Computed values

With r2SCAN+rVV10, we obtain for non-crystalline Hf-Ti-La-Si-O (cation ratio Hf:Ti:La:Si = 42:35:18:5) (remark: a learned potential made the glass; this method failed its lab check; its conductivities tend to be low) a κAF at room temperature of 0.799 W m⁻¹ K⁻¹ and an α(300 K) of 0.327 mm²/s.
With DD-r2SCANH, we obtain for beryllium oxide (BeO) (space group P6_3/m) (at 3 GPa) a calculated Eg^dir of 10.41 eV. In experiments on BeO (wurtzite, P63mc) at ambient pressure, the band gap is 10.6 eV.
With HSE, we obtain for the (100) surface of Sc3AsTe (space group P21/m) (12.8 Å film) a work function Φ of 2.75 eV.
Calculations on HfNb2C2 (space group R-3m) with PBEsol+DMFT yield a max. long-lived d moment (PM state) of 0.000 Bohr magnetons, a highest instantaneous on-site magnetic moment of the d electrons of 1.668 Bohr magnetons and a quasiparticle mass enhancement factor m*/mb of 1.058.
Calculations on Am2O2BrCl (space group P4mm) with r²SCAN (remark: doubtful) yield a D(E) averaged from about 0.2 eV below to about 0.2 eV above EF of 0.705 states/eV per atom and a near-EF spin polarization of 100 %.
With r2SCAN+rVV10, we obtain for the pyrite-type PdSb2(100)/β-SiB3(100) interface a smallest cross-interface atomic separation of 2.22 Å and an interface dipole of -0.42 eV.
With DD-RSH-CAM, we obtain for As on the Se site in zirconium triselenide (ZrSe3) (space group P2_1/m) (site 2e at 0.61 0.25 0.83) (remark: further charges may be stable) a transition level (+3/+1) above Ev of 0.05 eV, a transition level (+3/+1) below Ec of 1.05 eV, a donor level (+1/0) above Ev of 0.19 eV, a donor ionization energy (+1/0) of 0.91 eV, an acceptor ionization energy (0/-1) of 0.63 eV and an acceptor level (0/-1) below Ec of 0.47 eV.
Calculations on BaAu2InS4 (space group I222) with r2SCAN+rVV10 yield a 5p-projected electron count per In site in the occupied bands of 1.6, a 3p-projected electron count per S site in the occupied bands of 4.8 and a centroid of the occupied S 3p PDOS (EF = 0) of -2.76 eV.
Calculations on GdYbCd2 (space group Fm-3m) with r²SCAN yield a perceptual lightness L* of 77, a CIELAB a* of -5, a CIE b* of 2 and a C* value in CIELAB color space of 5.
Calculations on the complex formed by the H interstitial and Si on the In site in indium phosphide (InP) with HSE yield an Eb for Si_{In}[+1] + H_{i}[+1] ⇌ (Si_{In}-H_{i})[+2] (positive = bound) of -0.16 eV and an Eb for Si_{In}[+1] + H_{i}[-1] ⇌ (Si_{In}-H_{i})[0] (positive = bound) of 0.95 eV.
With r2SCAN+rVV10, we obtain for C6H9NO6 (space group Cc) a DOS effective mass md* of the conduction band of 4.6 m₀, a CB effective density of states at room temperature of 2.5e+20 cm⁻³, a spacing of the two lowest CBs of 0.32 eV, a hole effective mass of 25 m₀, a hole density-of-states effective mass of 16 m₀ and a Nv at room temperature of 1.6e+21 cm⁻³.
With HSE, we obtain for Sr2CaHgMo4O16 (space group P-4) a calculated E_gap with SO coupling of 3.47 eV.
Calculations on Ca3Be2Cu2As4 (space group P-3m1) with r²SCAN yield a D(E) averaged from about 0.4 eV below to about 0.4 eV above EF of 0.117 states/eV per atom.
With a dielectric-dependent hybrid + SOC, we obtain for the interface of PbTiO3 with KTaxNb1−xO3 (x = 0.25), strained to PrScO3 (001) (remark: this method failed a lab check: barrier for electrons) a conduction band offset (second layer relative to the first layer) of -0.324 eV.
With r²SCAN, we obtain for KHg2ZnF8 (space group P-1) a net magnetization of 0.08 μB/atom.
Calculations on AgHg2PdF8 (space group P2/m) with r²SCAN yield an energy offset ΔE to the next same-spin valence band of 0.05 eV.
Calculations on YbBi2O4Br (space group P4/mmm) with r2SCAN and PBEsol+U yield a maximum polar-mode LO frequency ωLO of 529 1/cm.
With HSE, we obtain for the KH2NiPO5(100) surface (space group Pmn2_1) (8.3 Å film) a specific surface energy of 0.49 J/m2.
With r2SCAN-L, we obtain for TaCu4Al5 (space group P4/mmm) (remark: doubtful: it includes the strain energy of another functional's geometry) a formation energy of -0.17 eV/atom.
Calculations on LaCu4P3 (space group P4/nmm) with r²SCAN yield a C11 of 171 GPa, a C12 of 81.8 GPa, a C13 of 87.5 GPa, a C33 of 183 GPa, a C44 of 72.9 GPa and a C66 of 66.4 GPa.
With r2SCAN with HSE06 band edges, we obtain for Si on the B site in CaAl2O(BO3)2 (space group R-3c) a donor level (+1/0) above Ev of 3.17 eV, a donor ionization energy (+1/0) of 3.41 eV, an acceptor ionization energy (0/-1) of 4.77 eV and an acceptor level (0/-1) below Ec of 1.82 eV.
With r²SCAN, we obtain for GaAlAsP (space group R3m) a volume of 21.6 Å3/atom.
Calculations on GaAl4NAs4 (space group Imm2) (at 6 GPa) with GGA-PBEsol yield a lowest ω_opt(Γ) (< 0 if imaginary) of 62.16 1/cm.
Calculations on La2InSb4 (space group P-4m2) with r2SCAN+rVV10 yield an Im ε_inter at ħω = 3 eV of 17 and an Im ε_inter at ħω = 5 eV of 8.7.
Calculations on Cs3PoF8 (space group I-42m) with r²SCAN yield a total ms (with SOC) of 0.99 μB per formula unit.
Calculations on ScMgPd4Sn2 (space group R-3m) with r²SCAN yield an average partial charge on scandium by Bader partitioning of 1.63 e, an average partial charge on magnesium by Bader partitioning of 1.62 e, an average partial charge on palladium by Bader partitioning of -0.94 e and an average partial charge on tin by Bader partitioning of 0.25 e.
Calculations on YVO3 (space group C2/c) with r2SCAN+U yield a Bader volume averaged over Y sites of 12.4 Å^3, a Bader volume averaged over V sites of 7.8 Å^3 and a Bader volume averaged over O sites of 12.3 Å^3.
Calculations on Ba2MnZrSe5 (space group Cmc2_1) (at 300 K) with r2SCAN+rVV10 yield a phonon frequency below which 50% of the heat is carried of 32 1/cm and a phonon frequency below which 90% of the heat is carried of 91 1/cm.
With HSE, we obtain for Cl on the S site in perovskite strontium hafnium sulfide (site 4c at 0.48 0.25 0.59) a donor level (+1/0) above Ev of 2.32 eV and a donor ionization energy (+1/0) of 0.00 eV.
Calculations on S on the Cl site in ErBi2O4Cl (space group P4/mmm) (in the growth that favours it most) with r2SCAN with HSE06 band edges (remark: further charges may be stable) yield a midgap formation energy of 0.81 eV.
With r2SCAN+rVV10, we obtain for BaZnTiSe4 (space group P4/nbm) (at 300 K) a cutoff frequency for 50% of the phonon heat transport in 100 nm grains of 42 1/cm and a cutoff frequency for 90% of the phonon heat transport in 100 nm grains of 105 1/cm.
With r²SCAN, we obtain for Mg2BN2Br (space group C2/c) (at 2 GPa) a maximum distance from B to its first-shell neighbors of 1.332 Å and a dilatation ΔV/V of -2.749 %.